First-principles data

RbNbMoO6 (R3m) by hybrid DFT (HSE06) → theoretical minimum vertical gap between the valence and conduction bands 3.43 eV
Br6Cs2Pt (P-3m1, trigonal) by hybrid DFT (HSE06) → theoretical minimum vertical gap between the valence and conduction bands 2.49 eV [experiment: Br6Cs2Pt (Fm-3m): optical gap 1.88 eV (powder)]
NaNbSTe (P6_3mc, hexagonal) by hybrid DFT (HSE06) → theoretical minimum vertical gap between the valence and conduction bands 1.46 eV
BaPbO2 (Cc) by hybrid DFT (HSE06) → theoretical minimum vertical gap between the valence and conduction bands 2.89 eV
AuCuLa2Se4 (P2/c, monoclinic) by hybrid DFT (HSE06) → theoretical minimum vertical gap between the valence and conduction bands 1.79 eV
BeGeP2 (I-42d) by hybrid DFT (HSE06) → theoretical minimum vertical gap between the valence and conduction bands 1.92 eV
InSiH2Cl (P21/m) by hybrid DFT (HSE06) → theoretical minimum vertical gap between the valence and conduction bands 2.54 eV
Be3MgO4 (P6_3mc, hexagonal) by DFT (r2SCAN) → theoretical minimum vertical gap between the valence and conduction bands 6.65 eV
Ca4N12P6Se (I-43m, cubic) by DFT (r2SCAN) → theoretical minimum vertical gap between the valence and conduction bands 4.88 eV
AsCu3S3 (R3c, rhombohedral) by hybrid DFT (HSE06) → theoretical minimum vertical gap between the valence and conduction bands 2.48 eV [experiment: AsCu3S3 (I-43m): band gap 1.0 eV (approximate)]
BaHgI2 (Fm-3m, cubic) by hybrid DFT (HSE06) → theoretical minimum vertical gap between the valence and conduction bands 3.38 eV
CsMnAuSe2 (Cmme) by hybrid DFT (HSE06) → theoretical minimum vertical gap between the valence and conduction bands 2.52 eV
AlH3 (P6_3/mmc, hexagonal) by HSE06+D3 → theoretical minimum vertical gap between the valence and conduction bands 3.07 eV, density 1.31 g/cm³, energy relative to competing phases 274 meV per atom [experiment: AlH3 (R-3c): optical gap 3.72 eV (powder, UV-vis diffuse reflectance absorption edge), density 1.48 g/cm³]
orthorhombic LaO4Ta by hybrid DFT (HSE06) → theoretical minimum vertical gap between the valence and conduction bands 5.03 eV
S7Si2Zn3 (P1, triclinic) by DFT (r2SCAN) → theoretical minimum vertical gap between the valence and conduction bands 3.38 eV
CuP3Zn4 (Cm, monoclinic) by hybrid DFT (HSE06) → theoretical minimum vertical gap between the valence and conduction bands 1.38 eV
NbTe2IBr5 (P-1) by r2SCAN+rVV10 → theoretical minimum vertical gap between the valence and conduction bands 0.37 eV
MgO6Sb2 (P4_2/mnm, tetragonal) by hybrid DFT (HSE06) → theoretical minimum vertical gap between the valence and conduction bands 3.20 eV [experiment: optical gap 4.3 eV (powder, optical)]
GeH2 (Pnma, orthorhombic) by hybrid DFT (HSE06) → theoretical minimum vertical gap between the valence and conduction bands 3.36 eV
AgKO2 (Pmmm, orthorhombic) by r2SCAN+rVV10 → theoretical minimum vertical gap between the valence and conduction bands 1.42 eV
Sr2VN3 (C2/c) by hybrid DFT (HSE06) → theoretical minimum vertical gap between the valence and conduction bands 2.55 eV
Br2Cl2O4Si3 (I4_1, tetragonal) by DFT (r2SCAN) → theoretical minimum vertical gap between the valence and conduction bands 6.12 eV
AsCdNTh (P4/nmm, tetragonal) by hybrid DFT (HSE06) → theoretical minimum vertical gap between the valence and conduction bands 1.44 eV, density 8.81 g/cm³, energy relative to competing phases -69 meV per atom
CuKMgSe2 (I-4m2, tetragonal) by DFT (r2SCAN) → theoretical minimum vertical gap between the valence and conduction bands 1.77 eV